NaErS2 (R-3m, No. 166), native sulfur interstitial (S_i), growth conditions giving the lowest defect formation energy by r2SCAN with HSE06 band edges => formation energy E_f of the defect with charge +2 for a Fermi level at the top of the valence band 0.92 eV, formation energy E_f of the defect with charge +1 for a Fermi level at the top of the valence band 1.22 eV, formation energy E_f of the defect with charge 0 for a Fermi level at the top of the valence band 1.77 eV, formation energy E_f of the defect with charge -2 for a Fermi level at the top of the valence band 7.92 eV
Cu3Ni3Se8 (R-3m) by r2SCAN meta-GGA => plasma energy 3.27 eV, RMS Fermi velocity 3.72 ×10⁵ m/s, ρλ 18.0 ×10⁻¹⁶ Ω m², minimum plasma frequency 3.04 eV, maximum plasma frequency 3.38 eV, figure of merit ρλ along the optimal transport axis 16.8 ×10⁻¹⁶ Ω m²
BaNi5Sb2 (Immm) by r2SCAN meta-GGA => closest Ni–Ni contact distance 2.34 Å, d_NN(Ni–Sb) 2.45 Å, d_NN(Ba–Ni) 3.23 Å
crystalline Ti3WN4 on amorphous Al2O3 with 7 O/nm² between them by r2SCAN with HSE06 band edges (remark: a learned potential made the glass; doubtful) => p-type Schottky barrier 2.569 eV
CsEuMnO3 (Cmcm, No. 63) by r2SCAN+U => EFG tensor eigenvalue V_zz for Cs 9.29 ×10²¹ V/m², cesium electric field gradient (EFG) asymmetry parameter 0.03, unsigned quadrupole coupling constant (QCC) of Cs 0.770 MHz, max. NQR freq. (Cs) 0.165 MHz, EFG tensor eigenvalue V_zz for Mn -8.81 ×10²¹ V/m², manganese electric field gradient (EFG) asymmetry parameter 0.69
Nb10Sn7 (P-31m, No. 162) by r2SCAN meta-GGA => atomic volume 19.6 A^3/atom
MgIrGe (P-62m, No. 189) by r2SCAN meta-GGA => resistivity–mean free path product along the worst axis 28.0 ×10⁻¹⁶ Ω m²
monoclinic germanium monophosphide (C2/m, No. 12), oxygen substituting for phosphorus (O_P), Wyck. 4i, x/a = 0.34, y/b = 0, z/c = 0.32 by r2SCAN+rVV10 with HSE06 band edges (remark: further charges may be stable) => transition level (−/+) above E_v 0.28 eV, transition level (−/+) below E_c 0.83 eV
MgHg4S5 (I-4m2, No. 119) by r2SCAN+rVV10 => VB1–VB2 splitting 0.00 eV
HfVI6 (C2/m), +1.5% biaxial strain in the (0001) plane by r2SCAN+D3(BJ) => largest normal-mode wavenumber at the simulation cell's Brillouin-zone center 210.7 cm⁻¹, highest spin moment of any atom 2.637 μB, strain energy 1.194 meV atom⁻¹, average in-plane stress (σ_xx + σ_yy)/2 (tensile > 0) 0.317 GPa
CsTiI3 (C2/c, No. 15) by HSE06 hybrid DFT => calculated electronic band gap 2.51 eV
Ca2Ga2O5 (Ima2), +1.2% uniaxial strain along [010] by PET-OMAD-S (machine-learned potential) => strain energy 0.924 meV atom⁻¹, uniaxial stress (+ tensile, − compressive) 2.050 GPa
TiRhCo2 (I4/mmm, No. 139), 4.5 GPa by r2SCAN-L => atomic volume 12.1 A^3/atom
GaAlSb2 (R3m, No. 160), gallium vacancy (V_Ga) by HSE06 hybrid DFT => acceptor level (−/0) above E_v 0.03 eV, acceptor level (−/0) below E_c 1.02 eV
Sr2Mg16Zn (R3m, No. 160) by r2SCAN meta-GGA => N(E_F) 0.45 per eV per atom
HfVSi (I4/mmm, No. 139) by r2SCAN meta-GGA => Hf-5d N(E_F) per eV per Hf atom 0.39, V-3d N(E_F) per eV per V atom 0.66, Si-3p N(E_F) per eV per Si atom 0.12
Ni3Rh3Cu (P63/m, No. 176) by r2SCAN meta-GGA => closest Ni–Ni contact distance 2.48 Å, d_NN(Ni–Rh) 2.54 Å, d_NN(Rh–Cu) 2.60 Å
AgZnPS4 (I-4), Si substituting for P, 1 in 5 by mBEEF => calculated largest gap near E_F 3.100 eV, calculated energy gap between occupied and unoccupied states 0.000 eV [experiment: undoped AgZnPS4 (Pna21): band gap 2.76 eV (powder, optical gap)]
Ag2GaAlTe4 (I-4, No. 82) by r2SCAN+rVV10 => shear modulus μ 17.2 GPa, elastic modulus 46.2 GPa, Poisson ratio (ν) 0.34, crystal density 5.66 g/cm3, bulk modulus (K) 49.6 GPa, universal elastic anisotropy index 0.82
Y8SiSe4S3 (R-3m, No. 166) by r2SCAN meta-GGA => CIELAB lightness L* 59, CIELAB a* 8, CIELAB b* 9, C* 12
MgS (magnesium monosulfide) (F-43m, No. 216), lithium substituting for magnesium (Li_Mg) by r2SCAN with HSE06 band edges => unpaired electron count at charge +1 0.00, unpaired electron count at charge 0 1, unpaired electron count at charge -1 0.00
CuCoO2 (P42/mmc) by r2SCAN+U => crystal density 5.67 g/cm3, energy relative to competing phases 63 meV atom⁻¹
CaB2S4 (Cccm, No. 66) by DFT-LDA (remark: doubtful) => m_h* (harmonic average over directions) 0.591 m0
MnGeCl4 (C2/m, No. 12) by HSE06 hybrid DFT => calculated lowest direct bandgap 4.07 eV